- C15 lanthanum dialuminide: optB86b-vdW isotropic shear modulus 46.5 GPa, E (polycrystalline average) 114 GPa, orientation-averaged Poisson's ratio 0.228, c11 144 GPa, c12 33.5 GPa, c13 33.5 GPa [experimental value: C11 144 GPa]
- Ti4AlN3 MAX phase: vdW-DF2 isotropic shear modulus 134 GPa, E (polycrystalline average) 321 GPa, orientation-averaged Poisson's ratio 0.198, c11 359 GPa, c12 89.7 GPa, c13 91.9 GPa [experimental value: shear modulus 127 GPa (polycrystal, under 1 vol% TiN), Young's modulus 310 GPa (polycrystal, less than 1 vol% TiN), Poisson's ratio 0.22 (polycrystal, 295 K, ultrasonic pulse-echo)]